Computed values

Na3GaB4O9 (P21/m); r²SCAN; S_vib(50 K) 14 J/(mol K); S_vib(100 K) 60 J/(mol K); S_vib(200 K) 160 J/(mol K); S_vib(298 K) 250 J/(mol K); S_vib(600 K) 466 J/(mol K); S_vib(1000 K) 658 J/(mol K)
BiGeSbO6 (P-31c, #163); r²SCAN; S_vib(50 K) 15.3 J/(mol K); S_vib(100 K) 47.7 J/(mol K); S_vib(200 K) 115.2 J/(mol K); S_vib(298 K) 174.6 J/(mol K); S_vib(600 K) 307.8 J/(mol K); S_vib(1000 K) 416.7 J/(mol K)
α-aluminum (Al); r²SCAN; S_vib(50 K) 0.8 J/(mol K); S_vib(100 K) 5.3 J/(mol K); S_vib(200 K) 16.3 J/(mol K); S_vib(298 K) 24.8 J/(mol K); S_vib(600 K) 41.2 J/(mol K); S_vib(1000 K) 53.7 J/(mol K); vs experiment: standard entropy = 28.3 J/(mol K) (fcc, 298 K)
half-Heusler ZrCoAs; r²SCAN; S_vib(50 K) 3.9 J/(mol K); S_vib(100 K) 21.0 J/(mol K); S_vib(200 K) 57.0 J/(mol K); S_vib(298 K) 83.4 J/(mol K); S_vib(600 K) 133.5 J/(mol K); S_vib(1000 K) 171.3 J/(mol K)
L12 NbIr3; r²SCAN; S_vib(50 K) 9.2 J/(mol K); S_vib(100 K) 41.6 J/(mol K); S_vib(200 K) 97.2 J/(mol K); S_vib(298 K) 134.0 J/(mol K); S_vib(600 K) 202.0 J/(mol K); S_vib(1000 K) 252.4 J/(mol K)
Ag4TeS5 (I4/m); r²SCAN; S_vib(50 K) 62 J/(mol K); S_vib(100 K) 161 J/(mol K); S_vib(200 K) 305 J/(mol K); S_vib(298 K) 399 J/(mol K); S_vib(600 K) 569 J/(mol K); S_vib(1000 K) 696 J/(mol K)
CaBi2FeO6 (R3, #146); r2SCAN+U; S_vib(50 K) 23 J/(mol K); S_vib(100 K) 70 J/(mol K); S_vib(200 K) 167 J/(mol K); S_vib(298 K) 245 J/(mol K); S_vib(600 K) 404 J/(mol K); S_vib(1000 K) 528 J/(mol K)
LaPN2 (C2/c); r²SCAN; S_vib(50 K) 8.4 J/(mol K); S_vib(100 K) 28.8 J/(mol K); S_vib(200 K) 66.8 J/(mol K); S_vib(298 K) 95.2 J/(mol K); S_vib(600 K) 154.4 J/(mol K); S_vib(1000 K) 202.4 J/(mol K)
BaMoO3 (C222_1, #20); r2SCAN+U; S_vib(50 K) 14.5 J/(mol K); S_vib(100 K) 40.5 J/(mol K); S_vib(200 K) 88.0 J/(mol K); S_vib(298 K) 125.5 J/(mol K); S_vib(600 K) 203.5 J/(mol K); S_vib(1000 K) 265.0 J/(mol K); vs experiment: BaMoO3 (cubic perovskite, Pm-3m): standard entropy = 111.3 J/(mol K) (powder, 298 K, integration of relaxation calorimetry data)
ErNiGa2 (Cmcm, #63); r²SCAN; S_vib(50 K) 14.4 J/(mol K); S_vib(100 K) 49.6 J/(mol K); S_vib(200 K) 105.2 J/(mol K); S_vib(298 K) 142.4 J/(mol K); S_vib(600 K) 210.4 J/(mol K); S_vib(1000 K) 260.8 J/(mol K)
K3Cr11S18 (C2/m); r²SCAN; S_vib(50 K) 51 J/(mol K); S_vib(100 K) 205 J/(mol K); S_vib(200 K) 547 J/(mol K); S_vib(298 K) 816 J/(mol K); S_vib(600 K) 1338 J/(mol K); S_vib(1000 K) 1738 J/(mol K)
ZnMnFe4O8 (F-43m); r2SCAN+U; S_vib(50 K) 10 J/(mol K); S_vib(100 K) 50 J/(mol K); S_vib(200 K) 157 J/(mol K); S_vib(298 K) 255 J/(mol K); S_vib(600 K) 468 J/(mol K); S_vib(1000 K) 638 J/(mol K)
CsOsF8 (P4/nmm); r²SCAN; S_vib(50 K) 69 J/(mol K); S_vib(100 K) 127 J/(mol K); S_vib(200 K) 216 J/(mol K); S_vib(298 K) 288 J/(mol K); S_vib(600 K) 441 J/(mol K); S_vib(1000 K) 563 J/(mol K)
InSb3F18 (P-3c1, #165); r2SCAN+rVV10; S_vib(50 K) 64 J/(mol K); S_vib(100 K) 178 J/(mol K); S_vib(200 K) 387 J/(mol K); S_vib(298 K) 550 J/(mol K); S_vib(600 K) 889 J/(mol K); S_vib(1000 K) 1157 J/(mol K)
alpha-germanium (Ge); r²SCAN; S_vib(50 K) 3.2 J/(mol K); S_vib(100 K) 10.0 J/(mol K); S_vib(200 K) 22.4 J/(mol K); S_vib(298 K) 31.2 J/(mol K); S_vib(600 K) 47.9 J/(mol K); S_vib(1000 K) 60.5 J/(mol K); vs experiment: standard entropy = 31.1 J/(mol K) (cubic, 298 K)
ZnVSF5 (P-1, #2); r2SCAN+U; S_vib(50 K) 25.6 J/(mol K); S_vib(100 K) 69.6 J/(mol K); S_vib(200 K) 149.6 J/(mol K); S_vib(298 K) 211.2 J/(mol K); S_vib(600 K) 337.6 J/(mol K); S_vib(1000 K) 436.8 J/(mol K)
Sr3(BO3)As (P6_3/mmc, #194); r²SCAN; S_vib(50 K) 20.8 J/(mol K); S_vib(100 K) 70.4 J/(mol K); S_vib(200 K) 152.8 J/(mol K); S_vib(298 K) 212.0 J/(mol K); S_vib(600 K) 331.2 J/(mol K); S_vib(1000 K) 426.4 J/(mol K)
Sr2CdAs2 (Cmc2_1, #36); r2SCAN+rVV10; S_vib(50 K) 28.5 J/(mol K); S_vib(100 K) 81.5 J/(mol K); S_vib(200 K) 156.5 J/(mol K); S_vib(298 K) 204.0 J/(mol K); S_vib(600 K) 289.5 J/(mol K); S_vib(1000 K) 353.0 J/(mol K)
weberite-type Nd3NbO7 (Pnma, #62); r²SCAN; S_vib(50 K) 21 J/(mol K); S_vib(100 K) 69 J/(mol K); S_vib(200 K) 167 J/(mol K); S_vib(298 K) 248 J/(mol K); S_vib(600 K) 418 J/(mol K); S_vib(1000 K) 552 J/(mol K)
Cr2TiS4 (C2/m, #12); r²SCAN; S_vib(50 K) 7.0 J/(mol K); S_vib(100 K) 37.1 J/(mol K); S_vib(200 K) 110.6 J/(mol K); S_vib(298 K) 169.4 J/(mol K); S_vib(600 K) 283.5 J/(mol K); S_vib(1000 K) 371.0 J/(mol K)
RbPdAlF6 (Pnma); r²SCAN; S_vib(50 K) 32.4 J/(mol K); S_vib(100 K) 82.8 J/(mol K); S_vib(200 K) 171.0 J/(mol K); S_vib(298 K) 240.3 J/(mol K); S_vib(600 K) 381.6 J/(mol K); S_vib(1000 K) 492.3 J/(mol K)
orthorhombic tungsten ditelluride (WTe2); r2SCAN+rVV10; S_vib(50 K) 14.1 J/(mol K); S_vib(100 K) 42.6 J/(mol K); S_vib(200 K) 85.5 J/(mol K); S_vib(298 K) 113.7 J/(mol K); S_vib(600 K) 165.0 J/(mol K); S_vib(1000 K) 202.8 J/(mol K); vs experiment: standard entropy = 132.7 J/(mol K) (298.15 K, adiabatic calorimetry)
ErRhSi (Pnma, #62); r²SCAN; S_vib(50 K) 9.9 J/(mol K); S_vib(100 K) 33.3 J/(mol K); S_vib(200 K) 71.7 J/(mol K); S_vib(298 K) 98.4 J/(mol K); S_vib(600 K) 148.5 J/(mol K); S_vib(1000 K) 186.3 J/(mol K)
MnZr(BO3)2 (R-3); r2SCAN+U; S_vib(50 K) 6 J/(mol K); S_vib(100 K) 33 J/(mol K); S_vib(200 K) 97 J/(mol K); S_vib(298 K) 153 J/(mol K); S_vib(600 K) 285 J/(mol K); S_vib(1000 K) 399 J/(mol K)
NbSeI (R3m, #160); r2SCAN+rVV10; S_vib(50 K) 13.5 J/(mol K); S_vib(100 K) 39.9 J/(mol K); S_vib(200 K) 81.3 J/(mol K); S_vib(298 K) 108.6 J/(mol K); S_vib(600 K) 159.6 J/(mol K); S_vib(1000 K) 197.4 J/(mol K)
beta-copper(I) iodide (CuI) (P6_3mc, #186); r2SCAN+rVV10; S_vib(50 K) 17.4 J/(mol K); S_vib(100 K) 40.4 J/(mol K); S_vib(200 K) 71.2 J/(mol K); S_vib(298 K) 90.4 J/(mol K); S_vib(600 K) 124.8 J/(mol K); S_vib(1000 K) 150.2 J/(mol K); vs experiment: CuI (F-43m): standard entropy = 96.7 J/(mol K) (298 K)
Na2ZnSi2O6 (Fdd2, #43); r²SCAN; S_vib(50 K) 13 J/(mol K); S_vib(100 K) 52 J/(mol K); S_vib(200 K) 134 J/(mol K); S_vib(298 K) 202 J/(mol K); S_vib(600 K) 358 J/(mol K); S_vib(1000 K) 487 J/(mol K)
LaY(AsO4)2 (I-4, #82); r²SCAN; S_vib(50 K) 12 J/(mol K); S_vib(100 K) 54 J/(mol K); S_vib(200 K) 148 J/(mol K); S_vib(298 K) 227 J/(mol K); S_vib(600 K) 402 J/(mol K); S_vib(1000 K) 546 J/(mol K)
RbPSeS2 (Immm, #71); r2SCAN+rVV10; S_vib(50 K) 34.0 J/(mol K); S_vib(100 K) 77.5 J/(mol K); S_vib(200 K) 139.0 J/(mol K); S_vib(298 K) 181.5 J/(mol K); S_vib(600 K) 263.0 J/(mol K); S_vib(1000 K) 325.0 J/(mol K)
α-strontium metatantalate (SrTa2O6); r²SCAN; S_vib(50 K) 13.5 J/(mol K); S_vib(100 K) 47.7 J/(mol K); S_vib(200 K) 121.5 J/(mol K); S_vib(298 K) 183.6 J/(mol K); S_vib(600 K) 318.6 J/(mol K); S_vib(1000 K) 427.5 J/(mol K)
Ba2P2S6 (barium hexathiohypodiphosphate) (P2_1/c, #14); r2SCAN+rVV10; S_vib(50 K) 40 J/(mol K); S_vib(100 K) 109 J/(mol K); S_vib(200 K) 222 J/(mol K); S_vib(298 K) 303 J/(mol K); S_vib(600 K) 463 J/(mol K); S_vib(1000 K) 587 J/(mol K)
LaIr2B2C (I4/mmm, #139); r²SCAN; S_vib(50 K) 13.2 J/(mol K); S_vib(100 K) 45.0 J/(mol K); S_vib(200 K) 100.8 J/(mol K); S_vib(298 K) 144.0 J/(mol K); S_vib(600 K) 234.6 J/(mol K); S_vib(1000 K) 307.2 J/(mol K)